Simulation summary

Task: estimate the r2SCAN result for hexagonal PbPd [P6$_{3}$/mmc].
Answer: volume 22.0 Å³/atom

Task: estimate the r2SCAN result for orthorhombic CoK$_{2}$P$_{2}$ [Cmcm].
Answer: volume 24.5 Å³/atom

Q: What does r2SCAN give for rhombohedral Zr$_{3}$Na$_{2}$Cl$_{8}$ [R3m]?
A: The mean electron mass is 3.48 m_e.

When CrLiS2 (P-3m1) is measured, the density is 3.26 g/cm³ (ordered NiAs type, X-ray density, X-ray diffraction).
Q: What does PBE give for trigonal CrLiS$_{2}$ [P-3m1]?
A: The density is 3.27 g/cm³, the energy above competing phases is -59 meV/atom and the cohesive energy is 3.99 eV/atom.

Q: What does r²SCAN+rVV10 give for rhombohedral ordered Cs$_{0.5}$K$_{0.5}$SnI$_{3}$ [R3]?
A: The density is 4.28 g/cm³ and the cohesive energy is 2.71 eV/atom.

Q: What does PET-OMAD-S (machine-learned potential) give for tetragonal Cu$_{2}$Sc [I4/mmm]?
A: The shear modulus (Hill average) is 46.88 GPa, the Young's modulus (Hill average) is 122.9 GPa, the elastic constant C11 is 134.4 GPa, the elastic constant C12 is 102.4 GPa, the elastic constant C13 is 80.95 GPa and the elastic constant C33 is 178.9 GPa.

Q: What does HSE06 give for Y2ThGeSe3 [Cc]?
A: The calculated least direct gap is 0.79 eV.

As measured, CdS (P63mc) has a band gap of 2.42 eV (bulk).
Q: What does WC give for wurtzite cadmium monosulfide [P6$_{3}$mc]?
A: The calculated smallest direct gap is 1.274 eV.

Task: estimate the r2SCAN result for hexagonal molybdenum(III) fluoride [P-62c].
Answer: calculated band gap 2.85 eV

Task: estimate the r²SCAN+rVV10 result for cubic Y$_{4}$C$_{3}$ [I-43d].
Answer: volume 17.3 Å³/atom

Q: What does HSEsol give for orthorhombic SnInCsCl$_{6}$ [P2$_{1}$2$_{1}$2$_{1}$]?
A: The calculated least direct gap is 4.51 eV, the calculated band gap with spin-orbit coupling is 4.48 eV, the density is 3.51 g/cm³ and the energy above competing phases is 6 meV/atom.

Q: What does PW91 give for trigonal ordered PbS$_{0.5}$Se$_{0.5}$ [P3m1]?
A: The hole mass (harmonic mean over directions) is 0.262 m_e.

Q: What does HSE06 give for tetragonal potassium tetraperoxotantalate(V) [I-42m]?
A: The calculated least direct gap is 5.67 eV.

Q: What does r2SCAN give for TiV2C3 [P63/mmc]?
A: The density is 5.47 g/cm³, the energy above competing phases is 86 meV/atom, the cohesive energy is 6.79 eV/atom and the states at Fermi level is 0.45 per eV per atom.

Measurements on SiC (F-43m) at ambient pressure find a volume of 10.35 Å³/atom (diffraction).
Task: estimate the PBEsol result for beta-carborundum (pressure: 20 GPa).
Answer: volume 9.6 Å³/atom

Task: estimate the HSE06 result for trigonal ordered Na$_{0.5}$Li$_{0.5}$HgAs [P-3m1].
Answer: calculated band gap 0.00 eV